| Formula | Symmetry | System | observed | Method | Remark | Result |
|---|---|---|---|---|---|---|
| luzonite-type InGa3N4 | - | In-site Sn, Δμ from equilibrium with the host's decomposition products | - | r2SCAN with HSE06 band edges | further charges may be stable | formation energy with Fermi level at valence band top (charge +1) -1.63 eV; formation energy with Fermi level at valence band top (charge 0) 0.50 eV |
| Br1 Cl1 Cs2 I2 Mg1 | Immm, orthorhombic | - | - | PBEsol | - | lowest optical phonon at the zone centre (negative if imaginary) 31.34 cm⁻¹; mean electronic relative permittivity 3.327; long-wavelength refractive index (mean over directions) 1.824 |
| In1 Na4 S8 Sc3 | R-3m, rhombohedral | - | - | r2SCAN | - | energy above hull 14 meV/atom; cohesive energy 4.43 eV/atom; density 3.05 g/cm³ |
| B1 Li1 O3 Zn1 | P-1, triclinic | - | - | r2SCAN | - | computed widest gap near the Fermi level 4.217 eV; computed gap between filled and empty levels 4.217 eV |
| Cu1 Mg2 Sc2 | I4/mmm, tetragonal | - | - | SevenNet-0 (machine-learned potential) | - | shear modulus (Hill average) 15.74 GPa; Young's modulus (Hill average) 43.64 GPa; elastic constant C11 84.71 GPa; elastic constant C12 46.68 GPa; elastic constant C13 58.76 GPa; elastic constant C33 76.82 GPa |
| Au1 Na1 Te2 | C2/m, monoclinic | +1% isotropic strain within the (001) plane | - | r2SCAN | - | volume 32.0 Å³/atom |
| Ba1 O12 Sn4 Zn3 | Im-3, cubic | O-site N | - | r2SCAN with HSE06 band edges | - | unpaired electrons (charge +3) 0.00; unpaired electrons (charge +2) 1; unpaired electrons (charge +1) 2; unpaired electrons (charge 0) 1; unpaired electrons (charge -1) 0.00 |
| CaPbCu2F8 | I-4 | - | - | r2SCAN+U | - | magnetic moment 0.00 μB/atom |
| C13H10BrN3O | P-1, triclinic | - | - | r2SCAN+rVV10 shifted to the HSE06 gap | - | onset of direct absorption at 1 per μm 4.13 eV; computed onset above band gap 0.01 eV; onset of direct absorption at 10 per μm 4.13 eV; direct absorption at 589 nm 0.00 per μm; efficiency of an ideal solar cell 0.5 μm thick by direct absorption 0.0 % |
| Pb(111) on Ta2B(101) | - | - | - | r2SCAN+rVV10 | - | work of separation 2.40 J/m²; work of adhesion (at most twice the metal's surface energy) 0.93 J/m²; contact angle 0 degrees; spacing 2.00 Å |
| In1 S2 Ta1 | P63/mmc, hexagonal | - | - | r2SCAN+rVV10 | - | states at the Fermi level per eV per atom of its element (In 5s) 0.051; states at the Fermi level per eV per atom of its element (In 5p) 0.38; states at the Fermi level per eV per atom of its element (Ta 5d) 0.65; states at the Fermi level per eV per atom of its element (S 3p) 0.14 |
| CsBa3Ga5Se10Cl2 | P1 | - | - | r2SCAN+rVV10 | - | formation energy -1.50 eV/atom |
| Au1 Ca2 N1 | Cmcm, orthorhombic | - | - | r2SCAN | - | formation energy -0.92 eV/atom |
| Au1 Cu1 In1 Pt1 | I-4m2, tetragonal | - | - | r2SCAN | - | nearest neighbours (Cu–Au) 2.83 Å; nearest neighbours (Pt–Cu) 2.83 Å; nearest neighbours (Pt–In) 2.83 Å |
| Mo3 Se8 W1 | P-6m2, hexagonal | Se 3d core level, reference: 2H-NbSe2, in space group 194 | - | r2SCAN | - | binding energy from the valence band top 54.04 eV; binding energy shift 0.94 eV; initial state part of the shift 0.60 eV; screening part of the shift 0.34 eV |
| fergusonite LuNbO4 | C2/c | electrons | - | HSE06+SOC | - | Seebeck coefficient at 900 K (doping 1e+18 per cm³) -832 μV/K; Seebeck coefficient at 900 K (doping 1e+19 per cm³) -634 μV/K; Seebeck coefficient at 900 K (doping 1e+20 per cm³) -436 μV/K; Seebeck coefficient at 900 K (doping 1e+21 per cm³) -240 μV/K |
| RbCl(100)/AcOBr(001) | - | - | - | r2SCAN+rVV10 | - | work of separation 0.149 J/m²; shortest distance across 3.52 Å; interface dipole -0.0987 eV |
| Cd5 O1 S4 | I-4m2, tetragonal | electrons | - | r2SCAN+SOC | - | Seebeck coefficient at 600 K (doping 1e+18 per cm³) -343 μV/K; Seebeck coefficient at 600 K (doping 1e+19 per cm³) -162 μV/K; Seebeck coefficient at 600 K (doping 1e+20 per cm³) -51 μV/K |
| Ba2 Br6 Cd1 | P21/c, monoclinic | - | - | r2SCAN+rVV10 | - | nearest neighbours (Cd–Br) 2.71 Å; nearest neighbours (Ba–Br) 3.25 Å |
| Cl2 F1 La2 N1 | Ibam, orthorhombic | - | - | r2SCAN | - | mean Bader charge (La) 2.04 e; mean Bader charge (N) -1.65 e; mean Bader charge (Cl) -0.80 e; mean Bader charge (F) -0.83 e |
| N1 Sb2 Zr6 | C2/m, monoclinic | - | - | r2SCAN | - | nearest neighbours (Zr–N) 2.29 Å; nearest neighbours (Zr–Sb) 2.89 Å |
| Cs2AgMnCl6 | I4/mmm | - | - | HSE06 | the magnetic order is undecided | magnetic moment 0.00 μB/atom |
| CoSF | P2/m | - | - | r2SCAN | - | elastic constant (C11) 171 GPa; elastic constant (C12) 67.1 GPa; elastic constant (C13) 54.4 GPa; elastic constant (C22) 220 GPa; elastic constant (C23) 51.8 GPa; elastic constant (C33) 144 GPa |
| Ge1 Ir1 | Pnma, orthorhombic | - | Debye temperature = 160 K (polycrystal, calorimetric, T^3 term of normal-state low-temperature heat capacity) | r2SCAN | - | highest phonon frequency 263 cm-1; mean phonon frequency 155 cm-1; Debye temperature of the mean phonon frequency 298 K; widest phonon gap 0 cm-1; zero point energy 28.9 meV/atom; isochoric specific heat at 298 K 0.178 J/(g K) |
| Ag6 Au5 Sn1 | Immm, orthorhombic | - | - | r2SCAN | - | reflectance (450 nm) 68 %; reflectance (550 nm) 80 %; reflectance (633 nm) 84 %; reflectance (650 nm) 84 % |
| Hg1 Mn1 O6 Te1 | P312, trigonal | - | - | r2SCAN+U | - | electron effective mass 0.36 m_e |
| Al3 Ga1 Ir2 Sc2 | Cm, monoclinic | - | - | r2SCAN | - | field gradient Vzz (Ga) 4.55 ×10²¹ V/m²; field gradient's asymmetry (Ga) 0.11; quadrupole coupling size (Ga) 18.8 MHz; highest NQR line (Ga) 9.43 MHz |
| Ag2 Au1 | I4/mmm, tetragonal | - | - | r2SCAN | - | states at the Fermi level 0.26 per eV per atom |
| B-type Sc2O3 | C2/m, monoclinic | holes | - | r2SCAN+SOC | - | Seebeck coefficient at 600 K (doping 1e+18 per cm³) 731 μV/K; Seebeck coefficient at 600 K (doping 1e+19 per cm³) 534 μV/K; Seebeck coefficient at 600 K (doping 1e+20 per cm³) 341 μV/K; Seebeck coefficient at 600 K (doping 1e+21 per cm³) 177 μV/K |
| FePt4Ag | P4/mmm | - | - | r2SCAN+SOC | - | magnetic anisotropy constant 3.24 MJ/m³; magnetic anisotropy energy 1.8 meV per magnetic atom; magnetic anisotropy field 16 T; magnetic hardness parameter 3.89; bound on the energy product 53 kJ/m³; spin magnetisation 0.52 T |
| O7 Si2 Sr2 Zn1 | P-421m, tetragonal | Si-site Al, in the growth limit that most favours this defect | - | r2SCAN with HSE06 band edges | further charges may be stable | formation energy with Fermi level at valence band top (charge +1) 1.89 eV; formation energy with Fermi level at valence band top (charge 0) 1.60 eV; formation energy with Fermi level at valence band top (charge -1) 3.19 eV |
| monoclinic AlNbO4 | - | - | - | r2SCAN | - | highest phonon frequency 1041 cm-1; highest longitudinal phonon frequency at gamma 1041 cm-1; mean phonon frequency 435 cm-1; Debye temperature of the mean phonon frequency 834 K; widest phonon gap 0 cm-1; zero point energy 80.9 meV/atom |